Simulation summary

Experiment gives unstrained MoSi2 (I4/mmm) a volume of 13.42 Å³/atom (diffraction). HSE gives β-MoSi2 (P6222) (-0.5% uniaxial strain along [11-20]) an atomic volume of 13 A^3/atom.
PBEsol+D3(BJ) gives Cu2HgSnS2Te2 (Fmm2) an atomic volume of 24 A^3/atom.
r²SCAN gives ScPt$_{2}$In (P6$_{3}$/mmc) an atomic volume of 19 A^3/atom.
r²SCAN predicts that CoInTaSe$_{3}$ (P2$_{1}$/m) has an atomic volume of 23 A^3/atom.